{"formula": "K2Cu2US4", "sg": "C2/m", "xc": "r²SCAN", "hull distance [meV per atom]": 0.0, "atomisation energy per atom [eV atom⁻¹]": 4.29, "crystal density [g/cm^3]": 4.71, "energy of formation including the spin-orbit interaction [eV atom⁻¹]": -1.308}
{"formula": "DyTiO3Cl", "sg": "C2/m, #12", "xc": "r²SCAN", "remark": "4f levels left out", "hull distance [meV per atom]": 0.0, "crystal density [g/cm^3]": 5.47}
{"formula": "Y2S3", "sg": "C2/c", "measured": "Y2S3 (P21/m): cohesive energy 5.91 eV per atom (heats of formation); Y2S3 (δ, P21/m): density 3.87 g/cm³", "xc": "r2SCAN+rVV10", "hull distance [meV per atom]": 45, "atomisation energy per atom [eV atom⁻¹]": 5.97, "crystal density [g/cm^3]": 3.57}
{"formula": "thallium calcium bismuth oxide (TlCaBiO4)", "sg": "Imma, #74", "xc": "r²SCAN", "hull distance [meV per atom]": 103, "atomisation energy per atom [eV atom⁻¹]": 4.13, "crystal density [g/cm^3]": 7.40, "energy of formation including the spin-orbit interaction [eV atom⁻¹]": -1.496}
{"formula": "stannite Cu2FeSnS4", "measured": "density 4.4 g/cm³ (stannite, average for mineral), formation enthalpy -417.3 kJ/mol (298.15 K, calorimetry of reaction from binary sulfides)", "xc": "r²SCAN", "hull distance [meV per atom]": 21, "atomisation energy per atom [eV atom⁻¹]": 3.92, "crystal density [g/cm^3]": 4.53, "energy of formation including the spin-orbit interaction [eV atom⁻¹]": -0.474}
{"formula": "Rb2Ce2USe6", "sg": "C2/m", "xc": "r2SCAN+rVV10", "hull distance [meV per atom]": 25, "atomisation energy per atom [eV atom⁻¹]": 4.83, "crystal density [g/cm^3]": 5.02, "energy of formation including the spin-orbit interaction [eV atom⁻¹]": -1.866}
{"formula": "Rb2AsF6", "sg": "Fm-3m, #225", "xc": "r²SCAN", "hull distance [meV per atom]": 102, "atomisation energy per atom [eV atom⁻¹]": 3.66, "crystal density [g/cm^3]": 3.76}
{"formula": "copper iron oxide (Cu3FeO6)", "sg": "Cmmm, #65", "xc": "r2SCAN+U", "hull distance [meV per atom]": 71, "crystal density [g/cm^3]": 5.78}